Values from experiment

Q: What cell volume V has been measured for K2C2 (I41/acd, Z = 8, 10 K, powder X-ray diffraction)?
A: 831.9 Å³.

Q: What cell volume V has been measured for Ba2PrCu4O8 (Cmmm, 30 atoms per cell, diffraction)?
A: 413.7 Å³.

Q: What cell volume V has been measured for USb (NaCl type, Fm-3m, Z = 4, x-ray diffraction)?
A: 237.2 Å³.

Task: give the experimental result for Ag3AsS3 (proustite, R3c, hexagonal axes, Z = 6).
Answer: cell volume V 868.3 Å³

Q: What cell volume V has been measured for TlCoF3 (cubic perovskite, Pm-3m, 5 atoms per cell)?
A: 70.86 Å³.

Q: What cell volume V has been measured for HgI2 (P42/nmc, Z = 2, diffraction)?
A: 236.8 Å³.

Task: give the experimental result for InSb (zincblende, F-43m, Z = 4, single crystal, 300 K).
Answer: cell volume V 269.6 Å³

Q: What cell volume V has been measured for SmNi2Ge2 (CeAl2Ga2 type, I4/mmm, 10 atoms per cell)?
A: 163.8 Å³.

Task: give the experimental result for ZrAl3 (ZrAl3 type (DO23), I4/mmm, 16 atoms per cell).
Answer: cell volume V 278.6 Å³

Q: What cell volume V has been measured for CuSe2 (Pa-3, Z = 4)?
A: 229.6 Å³.

Q: What cell volume V has been measured for Be (α, hcp (A3), P63/mmc, 2 atoms per cell)?
A: 16.39 Å³.

Task: give the experimental result for BaGe2S5 (Fd-3m, 128 atoms per cell, diffraction).
Answer: cell volume V 3307 Å³

Task: give the experimental result for Mg(OH)2 (brucite, P-3m1, 5 atoms per cell).
Answer: cell volume V 40.22 Å³

Task: give the experimental result for NaPrTiO4 (P4/nmm, Z = 2, single crystal, single-crystal X-ray diffraction).
Answer: cell volume V 183.8 Å³

Q: What cell volume V has been measured for USi2Ru2 (I4/mmm, Z = 2, diffraction)?
A: 164 Å³.

Q: What cell volume V has been measured for TiFe2 (P63/mmc, Z = 4, diffraction)?
A: 154.6 Å³.

Q: What cell volume V has been measured for Mn(CrS2)2 (Fd-3m, 56 atoms per cell, X-ray diffraction of powdered crystals)?
A: 1035 Å³.

Q: What cell volume V has been measured for NiS (millerite, R3m, hexagonal axes, Z = 9)?
A: 251.1 Å³.

Task: give the experimental result for PrGa (Cmcm, 8 atoms per cell).
Answer: cell volume V 212.3 Å³

Task: give the experimental result for BeP2O6 (P21/c, Z = 4, diffraction).
Answer: cell volume V 414.4 Å³

Task: give the experimental result for Cs3CuTeS9 (Cmce, Z = 8, diffraction).
Answer: cell volume V 3317 Å³

Q: What cell volume V has been measured for Mg (P63/mmc, 2 atoms per cell, diffraction)?
A: 46.47 Å³.

Q: What cell volume V has been measured for Pd4Se (tetragonal, P-421c, Z = 2)?
A: 154.7 Å³.

Task: give the experimental result for Na3Sb (P63/mmc, Z = 2, diffraction).
Answer: cell volume V 235.8 Å³

Q: What cell volume V has been measured for SbNBa3 (2H, BaNiO3 type, P63/mmc, Z = 2)?
A: 326.5 Å³.

Q: What cell volume V has been measured for S (P21/c, 28 atoms per cell, diffraction)?
A: 683.4 Å³.

Q: What cell volume V has been measured for Sr5As3ClO12 (P63/m, 42 atoms per cell, 298 K, diffraction)?
A: 655.6 Å³.

Q: What cell volume V has been measured for ZrB12 (Fm-3m, Z = 4, powder X-ray diffraction)?
A: 407.2 Å³.

Q: What cell volume V has been measured for H7C5N3 (Pbca, 120 atoms per cell, 296 K, diffraction)?
A: 1047 Å³.

Q: What cell volume V has been measured for K2Te (antifluorite, Fm-3m, Z = 4)?
A: 544.9 Å³.

Q: What cell volume V has been measured for ErVO4 (zircon, I41/amd, 24 atoms per cell)?
A: 318.1 Å³.

Task: give the experimental result for BiCoO3 (tetragonal perovskite, P4mm, 5 atoms per cell, above the Néel temperature).
Answer: cell volume V 65.7 Å³